First-principles data

Ca2Rh5B2Sb in P4/mbm was studied in r2SCAN, where its shear elastic modulus equals 60.2 GPa, its modulus of elasticity equals 160 GPa, its negative ratio of transverse to axial strain equals 0.33, its density ρ equals 8.41 g/cm3, its K equals 158 GPa and its universal elastic anisotropy index equals 0.47.
Within r2SCAN, the barium gallium oxide Ba6Ga3O in P2_1, #4 is found to have a shear elastic modulus of 7.3 GPa, a modulus of elasticity of 19.1 GPa, a negative ratio of transverse to axial strain of 0.31, a density ρ of 4.46 g/cm3, a K of 16.1 GPa and a universal elastic anisotropy index of 1.5.
the bismuth gallium selenide Bi3GaSe6 in Cmc2_1, #36 was studied in r2SCAN+rVV10, where its shear elastic modulus equals 16.8 GPa, its modulus of elasticity equals 45.4 GPa, its negative ratio of transverse to axial strain equals 0.35, its density ρ equals 7.01 g/cm3, its K equals 50.4 GPa and its universal elastic anisotropy index equals 0.31.
ThCu2 in P6/mmm was studied in r2SCAN, where its shear elastic modulus equals 30.7 GPa, its modulus of elasticity equals 83.8 GPa, its negative ratio of transverse to axial strain equals 0.36, its density ρ equals 10.4 g/cm3, its K equals 98.8 GPa and its universal elastic anisotropy index equals 0.13.
Within r2SCAN, MnP-type NiSi in Pnma, #62 is found to have a shear elastic modulus of 92.0 GPa, a modulus of elasticity of 236 GPa, a negative ratio of transverse to axial strain of 0.28, a density ρ of 6.06 g/cm3, a K of 180 GPa and a universal elastic anisotropy index of 1.7. When NiSi (Pnma) is measured, the density is 5.86 g/cm³ (B31 (MnP type)) and the bulk modulus is 165 GPa (powder, 300 K, synchrotron X-ray diffraction in a diamond anvil cell). When NiSi (Pnma) is measured, the Young's modulus is 132 GPa (average for polycrystalline thin film).
the gold gallium oxide AuGaO2 in R-3m, #166 was studied in r2SCAN, where its shear elastic modulus equals 60 GPa and its modulus of elasticity equals 162 GPa.
La6PtP2Se3 in C2/m, #12 was studied in r2SCAN+rVV10, where its shear elastic modulus equals 34.6 GPa, its modulus of elasticity equals 89.5 GPa, its negative ratio of transverse to axial strain equals 0.29, its density ρ equals 6.57 g/cm3, its K equals 72.3 GPa and its universal elastic anisotropy index equals 0.58.
Within r2SCAN+rVV10, BaZnOTe in P63mc is found to have a shear elastic modulus of 24.7 GPa, a modulus of elasticity of 63.6 GPa, a negative ratio of transverse to axial strain of 0.29, a density ρ of 5.65 g/cm3, a K of 49.7 GPa and a universal elastic anisotropy index of 0.10.
the lithium erbium sulfide LiErS2 in R-3m, #166 was studied in r2SCAN, where its shear elastic modulus equals 33.3 GPa, its modulus of elasticity equals 82.8 GPa, its negative ratio of transverse to axial strain equals 0.24, its density ρ equals 4.97 g/cm3, its K equals 51.9 GPa and its universal elastic anisotropy index equals 0.81.
Within PBEsol, Ti2CrGa5 in P4/mmm is found to have a shear elastic modulus of 77 GPa and a modulus of elasticity of 194 GPa.
Within r2SCAN, the strontium mercury fluoride SrHg2F8 in I422, #97 is found to have a shear elastic modulus of 11 GPa and a modulus of elasticity of 30 GPa.
Within r2SCAN, InGeTe2 in P4/mmm, #123 is found to have a shear elastic modulus of 22 GPa and a modulus of elasticity of 57 GPa.